First-principles data

chalcopyrite copper aluminum diselenide by PET-OMAD-S (machine-learned potential) => Voigt–Reuss–Hill shear modulus 26.61 GPa, E_VRH 70.87 GPa, elastic stiffness c11 91.69 GPa, elastic stiffness c12 58.42 GPa, elastic stiffness c13 60.17 GPa, elastic stiffness c33 91.29 GPa
monoclinic HfSi3O8 (space group No. 10), N_O center (site 2 of 4), 12.5% N substitution by PBE (remark: doubtful) => maximum spin magnetic moment on a single atom 0.268 μB
tetragonal HgCs4Te2I2 (space group No. 139) by r2SCAN+rVV10 => mass density 4.85 g/cm^3, E_compound − E_competing phases 65 meV per atom, cohesive energy 2.57 eV per atom
monoclinic thallium indium diselenide (space group No. 10) by r2SCAN+rVV10 => computed band-gap energy 0.30 eV; vs lab value: TlInSe2 (I4/mcm): band gap 1.12 eV (thermal gap from electrical transport)
rhombohedral W4TiC5 (space group No. 166) by r2SCAN => mass density 13.68 g/cm^3, cohesive energy 7.78 eV per atom, N(E_F) 0.19 per eV per atom
rhombohedral ordered Mg0.5Zn0.5Te (space group No. 160) by LAK => electron band mass 0.15 mₑ
tetragonal IrAl2 (space group No. 123) by LDA => cell volume per atom 16.4 A^3/atom
tetragonal Fe4H (space group No. 121), transition: Curie by PBE force theorem => force-theorem Weiss temperature 2084 K, magnon bandwidth W (force theorem) 847 meV, magnon stiffness calculated with the force theorem 462 meV Å²
orthorhombic tantalum pentoxide (space group No. 65), V_Ta^× center, cell size N_atoms = 28 by PBE (remark: doubtful: the moment doesn't fit the electron count, so bands are partly filled on this k-mesh) => net spin magnetization integrated over the cell 2.107 μB, maximum spin magnetic moment on a single atom 0.839 μB
FeCo7 (space group P-6m2) by SevenNet-l3i5 (machine-learned potential) => cell volume per atom 10.8 A^3/atom
hexagonal ordered W0.75Mo0.25S2 (space group No. 187), uniaxial [0001] strain of +2.4% by LDA => computed direct band gap 1.520 eV; vs lab value: W0.75Mo0.25S2 (alloy, P63/mmc): optical gap 1.9 eV (1 layer, reflectance contrast at room temperature)
tetragonal InPt2Cs (space group No. 122) by r2SCAN => cell volume per atom 29.9 A^3/atom
beta-Cu2BaS2, (001) plane strained biaxially by +1.5% by PET-MAD-S 1.6 (machine-learned potential) => strain-induced change in total energy 3.275 meV per atom, direction-averaged in-plane stress σ_ip (positive for tension) 1.765 GPa
hexagonal PaInF6 (space group No. 174) by HSE06 under pressure (with r2SCAN's cells and pressures) => HSE06 volume deformation potential of the minimum direct band gap 4.22 eV
SnSe doped to 10^19 cm⁻³ with sodium and grown at 400 °C with the anion chemical potential a fraction 1 of the way from the anion-poor to the anion-rich limit by HSE (33% exact exchange) defect energies in mass action => log₁₀ of the hole density in cm⁻³ 19.03, log₁₀(compensating charge density/cm⁻³) 14.01, supersaturation in energy terms -0.0644 eV
tetragonal NiBaS2 (space group No. 129) by PBEsol => B_0 70 GPa, shear modulus μ 33 GPa, Young modulus 86 GPa
orthorhombic manganese carbodiimide (space group No. 22) by r2SCAN => mass density 2.86 g/cm^3, cohesive energy 5.37 eV per atom
fluorite-type LaH2 (space group Fm-3m), -0.5% biaxial strain in the (001) plane by LDA => electronic DOS in a window of about ±0.2 eV centered on the Fermi energy 0.321 states/eV per atom, average Fermi velocity 5.032 10⁵ m/s
tetragonal Ta3HfC4 (space group No. 123) by PET-MAD-S 1.6 (machine-learned potential) => formation energy per atom -0.83 eV per atom
monoclinic YbN2O4Cl (space group No. 7) by r2SCAN => mass density 3.48 g/cm^3, E_compound − E_competing phases 232 meV per atom, cohesive energy 4.10 eV per atom
AlB2-type yttrium diboride (space group No. 191), uniaxial [11-20] strain of +2% by MACE-MPA-0 (machine-learned potential) => minimum optical phonon frequency ω_min at the Γ point (imaginary modes negative) 319.6 cm⁻¹
trigonal MgLi3N (space group No. 164) by r2SCAN => cell volume per atom 15.1 A^3/atom
monoclinic SnIn7Ca (space group No. 8) by r2SCAN, for the best-conducting or the mean polarisation => lowest plasmon excitation energy (polarization-averaged or polarized along the best-conducting direction) 11.53 eV
hexagonal Ga2CaAs2 (space group No. 194) by r2SCAN+rVV10 => net spin moment 0.00 μB per atom